According to r²SCAN+rVV10, the trigonal PdHf2S6 (0001) surface (P-3m1, trigonal) (against: water) has a surface ionization potential (semilocal DFT) of 6.13 eV and a depth of the conduction band minimum below the vacuum level in semilocal DFT of 5.23 eV.

At the r²SCAN+U level, Li5CrF7 (P1) (remark: the magnetic order is undecided) shows a magnetic moment per atom of 0.31 μB/atom.

At the DFT (PBEsol) level, tetragonal HfTaC2 (P4/mmm, tetragonal) shows a frequency of the lowest Γ-point optical mode (negative values denote imaginary frequencies) of 163.5 cm-1, an ab-plane electron-phonon resistivity at 300 K of 16.57 μΩ·cm, a 300 K lattice-scattering resistivity along c of 12.48 μΩ·cm, an electron-phonon coupling constant λ of 0.553 and a mean free path l_e of conduction electrons at 300 K of 6.988 nm.

According to r²SCAN+rVV10, orthorhombic bismuth chloride (Pnma, orthorhombic) has a mass density of 5.04 g cm⁻³ and a cohesive energy of 2.84 eV/atom. As measured, BiCl3 (Pna21) has a density of 4.75 g/cm³ (printed as specific gravity). As measured, BiCl3 (phase not stated) has a cohesive energy of 2.47 eV per atom (heats of formation).

At the r²SCAN+U level, monoclinic MnGaCrO5 (Cc, monoclinic) shows a maximum magnetic moment on an individual atom of 2.50 Bohr magnetons, a μ_0M of 0.00 T and an energy of the lowest non-ferromagnetic order relative to the ferromagnetic state of -5 meV per magnetic atom.

At the HSE06@PBE level, Sr2MgWO6 (I4/m) (at 5 GPa) shows a calculated E_gap of 4.80 eV. In the lab, Sr2MgWO6 (I4/m) at ambient pressure shows an optical gap of 3.6 eV (onset of absorption, approximate).

According to r2SCAN meta-GGA, rutile magnesium fluoride has a κ_L,max/κ_L,min (r2SCAN, 300 K) of 1.6, a smallest principal value of the lattice thermal conductivity tensor at 300 K calculated with the r²SCAN functional of 18.67 W m-1 K-1, a ⟨Γ/ω⟩ (phonon BTE, r2SCAN, 300 K) of 1.2 %, a phonon thermal conductivity κ_ph in the direction where it is highest, from the Boltzmann equation with r2SCAN at 300 K of 29.60 W m-1 K-1, a mean free path above which phonons carry half of the heat at 300 K (Boltzmann transport, r²SCAN) of 15.7 nm and a direction-averaged phonon thermal conductivity of the isotopically pure crystal at 300 K from the Boltzmann transport equation with r2SCAN of 22.66 W m-1 K-1.

At the r²SCAN+U+rVV10 level, monoclinic FeNBr2 (C2, monoclinic) shows a mass density of 3.92 g cm⁻³ and a ΔE vs. competing phases of 42 meV atom⁻¹.

According to DFT (PBE), tetragonal RbMgP (P4/nmm, tetragonal) has a mass density of 2.84 g cm⁻³, a ΔE vs. competing phases of -125 meV atom⁻¹ and a cohesive energy of 2.55 eV/atom.

According to r2SCAN meta-GGA, TaCoRhAl (F-43m) has a formation enthalpy of -0.65 eV/atom.

According to DFT (PBE), hexagonal NiSe (P63/mmc) has a density of states N(E) averaged over approximately E_F ± 0.2 eV of 0.667 states/eV per atom and an avg. Fermi velocity v_F of 3.974 10⁵ m/s.

According to DFT (PBEsol), MgZnO2 (R-3m) (-1.6% uniaxial strain along [1-100]) has a polycrystalline longitudinal sound velocity of 7.412 km s⁻¹, a polycrystalline transverse sound velocity of 4.032 km s⁻¹ and a Θ_D (elastic) of 633.1 K.

According to HSE06@PBE, a two-dimensional (2D) nanosheet of lithium bromide (in-plane ε_xx = ε_yy = +0.8%) has a calculated direct band gap of 6.508 eV.

At the r²SCAN+rVV10 level, monoclinic CsLiAg2Po2 (C2/m, monoclinic) shows a mass density of 6.91 g cm⁻³ and a cohesive energy of 2.85 eV/atom.

At the DFT (PBE) level, Zn4SbB3O10 (Cm) shows a mean atomic volume of 11.9 Å³/atom.

At the PBE+D3(BJ) level, monoclinic CuAsBr4 (C2/m, monoclinic) shows a length of lattice vector a of 12.44 Å, a lattice parameter b of 3.763 Å, a unit-cell parameter c of 6.719 Å, a mass density of 4.879 g cm⁻³, a ⟨d_NN⟩ of 2.637 Å and a lattice parameter β (conventional cell) of 97.37 deg.

At the HSE06 hybrid DFT level, triclinic Lu2AuO2Br3 (P-1, triclinic) shows a calculated minimum direct energy gap of 3.92 eV.

According to r²SCAN+rVV10, rhombohedral Sc6Nb2C5 (R-3m, rhombohedral) has a magnetic moment per atom of 0.00 μB/atom.

At the r²SCAN+rVV10 level, Hf2Se (C2/m) shows a mean atomic volume of 21.6 Å³/atom.

At the r²SCAN+U level, Ca2FeO3Br (P4/nmm) shows a mass density of 3.95 g cm⁻³ and a ΔE vs. competing phases of -2 meV atom⁻¹.

According to DFT (PBE), hexagonal ScLu2AlO6 (P-6m2, hexagonal) has a hole effective mass (harmonic mean over directions) of 1.507 m₀, a Voigt–Reuss–Hill shear modulus of 76.73 GPa, a Hill-averaged Young's modulus of 199.4 GPa, a stiffness matrix element C11 of 255.5 GPa and a stiffness matrix element C12 of 125.7 GPa.

At the r2SCAN meta-GGA level, tetragonal Co5Pd (P4/nmm, tetragonal) shows a formation enthalpy of 0.00 eV/atom.

At the phonons alone in r²SCAN, at 300 K level, NaCaAu4 (F-43m) shows an electron λ_mfp (300 K, r2SCAN) of 10.1 nm.

At the DFT (PBEsol) level, cristobalite-type boron phosphate (I-4, tetragonal) ((100)-plane biaxial strain: +2%) shows a calculated direct band gap of 7.257 eV.

According to r2SCAN meta-GGA, InGaTe2 (P63mc) has a mean atomic volume of 34.6 Å³/atom.

According to r²SCAN+U, K2Fe(SO4)F2 (P21/m) has a maximum magnetic moment on an individual atom of 3.47 Bohr magnetons, a μ_0M of 0.00 T and an energy of the lowest non-ferromagnetic order relative to the ferromagnetic state of -1 meV per magnetic atom.

According to DFT (PBEsol), rock-salt KBr (Fm-3m) (at 1.5 GPa) has a Voigt–Reuss–Hill shear modulus of 9.33 GPa, a Hill-averaged Young's modulus of 24.59 GPa, a stiffness matrix element C11 of 54.97 GPa, a stiffness matrix element C12 of 6.37 GPa and a stiffness matrix element C44 of 4.27 GPa. As measured, KBr (Fm-3m) at ambient pressure has a shear modulus of 7.9 GPa (298 K, Hill average of single-crystal elastic constants, ultrasonic), a Young's modulus of 27 GPa, a C11 of 33.3 GPa (single crystal, 298 K) and a C44 of 5.05 GPa (single crystal, 293 K, ultrasonic). As measured, KBr (NaCl type, Fm-3m) at ambient pressure has a C12 of 5.8 GPa (single crystal, 298 K, adiabatic).

According to HSE06 hybrid DFT, monoclinic CuBS2 (P2_1/c, monoclinic) has a calculated E_gap of 2.22 eV. Experimentally, CuBS2 (I-42d) has an optical gap of 3.61 eV (at an unstated temperature, by diffuse reflectance, on a powder).

At the r2SCAN meta-GGA level, rhombohedral La2YScO6 (R3, rhombohedral) shows a mass density of 5.78 g cm⁻³, a ΔE vs. competing phases of 47 meV atom⁻¹ and a cohesive energy of 7.06 eV/atom.

According to r2SCAN meta-GGA, brookite titanium dioxide has a mass density of 4.12 g cm⁻³, a ΔE vs. competing phases of -146 meV atom⁻¹ and a cohesive energy of 6.78 eV/atom. Experimentally, it has a density of 4.14 g/cm³ (brookite, printed as specific gravity). Experimentally, TiO2 (phase not stated) has a cohesive energy of 1913 kJ/mol (enthalpy of atomisation at 298.15 K).

At the r²SCAN, of the electrons alone level, rhombohedral Li2IBr (R-3m, rhombohedral) shows a birefringence δ of 0.018 and an index of refraction of 1.889.

According to GW (G0W0 from PBE), tetragonal InPS4 (I-4, tetragonal) has a calculated E_gap of 3.55 eV. Measurements on it find a band gap of 3.44 eV.